Computed values

Compound & Space group & System & Theory & Remark & Result \\
\hline
orthorhombic Fr$_{3}$TcO$_{4}$ & Pmn2$_{1}$ & - & r2SCAN+rVV10 & - & field gradient Vzz (Tc) 1.13 ×10²¹ V/m²; field gradient's asymmetry (Tc) 0.01; quadrupole coupling size (Tc) 3.52 MHz; highest NQR line (Tc) 0.586 MHz \\
BeZnSn2As4 & I-4 & Li on Zn's site & DD-RSH-CAM & - & transition level above valence band (0/-1) 0.03 eV; transition level below conduction band (0/-1) 1.19 eV \\
orthorhombic SrLa$_{2}$GeN$_{4}$ & Cmcm & - & r2SCAN shifted to the HSE06 gap & - & refractive index at long wavelengths 2.54; electronic permittivity 6.44; refractive index at 589 nm 2.81; birefringence at long wavelengths 0.107; birefringence at 589 nm 0.171; onset of direct absorption at 1 per μm 2.18 eV \\
triclinic C$_{12}$H$_{9}$ClFNO$_{3}$ & P$\bar{1}$ & - & r2SCAN+rVV10 & - & elastic constant (C24) 1.8 GPa; elastic constant (C25) 0.2 GPa; elastic constant (C26) 13.8 GPa; elastic constant (C34) 5.9 GPa; elastic constant (C35) 5.3 GPa; elastic constant (C36) 2.8 GPa \\
hexagonal Sr$_{2}$Au$_{2}$AsP & P$\bar{6}$m2 & - & r2SCAN meta-GGA & - & elastic constant (C11) 153 GPa; elastic constant (C12) 62.8 GPa; elastic constant (C13) 28.3 GPa; elastic constant (C33) 89.5 GPa; elastic constant (C44) 31.0 GPa \\
orthorhombic LaRu$_{2}$IrB$_{2}$ & Cmmm & - & r2SCAN meta-GGA & - & absorption of a small sphere in water (400 to 700 nm) 12 μm²/μm³; absorption of a small sphere in water (700 to 1350 nm) 6.0 μm²/μm³ \\
orthorhombic LaRhCuAl$_{5}$ & Imm2 & - & r2SCAN meta-GGA & - & electrons per atom (filled shells, Cu 3d) 9.7; band centre from the Fermi level (filled shells, Cu 3d) -4.14 eV; electrons per atom (filled shells, Al 3p) 2.1; band centre from the Fermi level (filled shells, Al 3p) -3.51 eV \\
rhombohedral AgNO$_{3}$ & R$\bar{3}$c & - & PBEsol+D3(BJ) & - & calculated band gap 1.65 eV \\
monoclinic ordered Bi$_{2}$Te$_{0.5}$S$_{2.5}$ & C2/m & - & r2SCAN+rVV10 & - & bulk modulus 28 GPa \\
PrEr3S6 & P21/m & - & r2SCAN meta-GGA & - & mean on site force constant (Pr) 121 N/m; mean on site force constant (Er) 138 N/m; mean on site force constant (S) 112 N/m \\
cubic CaF$_{2}$ & Fm$\bar{3}$m & Na–vacancy complex (Na$_\text{Ca}$–V$_\text{F}$) & r2SCAN meta-GGA & - & binding energy (positive if they attract) (Na_Ca(0) + v_F(+1) → Na_Ca–v_F(+1)) 0.28 eV; binding energy (positive if they attract) (Na_Ca(-1) + v_F(+1) → Na_Ca–v_F(0)) 0.73 eV; binding energy (positive if they attract) (Na_Ca(-1) + v_F(0) → Na_Ca–v_F(-1)) 0.06 eV; binding energy (positive if they attract) (Na_Ca(-1) + v_F(-1) → Na_Ca–v_F(-2)) -0.64 eV \\
Pt (110) on CuBr (110) & - & - & r2SCAN+rVV10 & this method failed a lab check: work of separation & work of separation 1.53 J/m² \\
tetragonal Cu$_{2}$FeGeS$_{4}$ & I$\bar{4}$2m & - & r2SCAN meta-GGA & - & isochoric specific heat at 298 K 0.468 J/(g K) \\
cubic TiVW$_{2}$ & F$\bar{4}$3m & - & r2SCAN meta-GGA & - & states at the Fermi level 0.75 per eV per atom \\
trigonal CaMg$_{2}$N$_{2}$ & P$\bar{3}$m1 & O dopant on a N site (O$_\text{N}$), in the growth that favours it most & r2SCAN with HSE06 band edges & - & formation energy with Fermi level at valence band top (charge 0) 2.03 eV; formation energy with Fermi level at valence band top (charge -1) 5.84 eV \\
orthorhombic MnInF$_{5}$ & Immm & - & HSE06 hybrid DFT & - & sizes of the largest moments within atomic spheres (Mn) 4.12 μB \\
rhombohedral Ta$_{2}$WCo$_{9}$ & R3m & +1.5% biaxial strain in the (10-10) plane & r2SCAN meta-GGA & - & volume 11.7 Å³/atom \\
orthorhombic DyWC$_{2}$ & Pnma & - & r2SCAN meta-GGA & - & states at the Fermi level 0.28 per eV per atom \\
trigonal Rb$_{2}$GdScO$_{4}$ & P$\bar{3}$1m & site: Gd1 & an estimate of Ce³⁺'s light (PBEsol ΔSCF and a learned potential's force constants, scaled to measurement) & - & estimated energy of Ce³⁺'s 5d-4f emission 1.90 eV \\
cubic Y$_{3}$Al$_{5}$O$_{12}$ & Ia$\bar{3}$d & diffusion of interstitial As, garnet, +3 charge state & r2SCAN meta-GGA & - & migration barrier (along [1 1 1]) 0.83 eV; upper bound on the migration barrier (in all three dimensions) 1.47 eV \\
rhombohedral Fr$_{5}$CuSb$_{2}$ & R$\bar{3}$m & - & r2SCAN+rVV10 & - & volume 45.5 Å³/atom \\
triclinic Rb$_{32}$HfTi$_{7}$O$_{32}$ & P1 & - & r2SCANh & - & formation energy -2.22 eV/atom \\
tetragonal Ti$_{2}$Ir$_{2}$Sn & P4/mbm & - & r2SCAN meta-GGA & - & resistivity times mean free path along worst axis 43.1 ×10⁻¹⁶ Ω m² \\
monoclinic Sn$_{4}$AsTe$_{2}$S & P2/m & - & r2SCAN+rVV10 & - & volume 27.3 Å³/atom \\